Ba2YFeO6 in Fm-3m by r2SCAN+U -> B_0 142 GPa
AsPSnZn in I212121, No. 24 by r2SCAN -> B_0 68 GPa
Ce2Co3Ge5 in Ibam, No. 72 by r2SCAN -> B_0 104 GPa
B6CoScV in Pbam, No. 55 by r2SCAN -> B_0 256 GPa
LaPO4 in P21/c by vdW-DF-cx -> B_0 115 GPa; vs measured: bulk modulus 125 GPa (single crystal, high-pressure single-crystal X-ray diffraction)
Hf2N3Sc in P-3m1, No. 164 by HSE06 -> B_0 260 GPa
ordered Ga0.5Al0.5N in P3m1, No. 156 by r2SCAN -> B_0 204 GPa
KPO2NH in R-3 by r2SCAN -> B_0 36 GPa
MnSb2Zr in P-3m1, No. 164 by r2SCAN -> B_0 69 GPa
Cr2MnAuN in Pmm2 by r2SCAN -> B_0 143 GPa
Ga2TiZn in P4/mmm, No. 123 by r2SCAN -> B_0 117 GPa
Al3Ni4Zn in P4/mmm, No. 123 by PBEsol -> B_0 173 GPa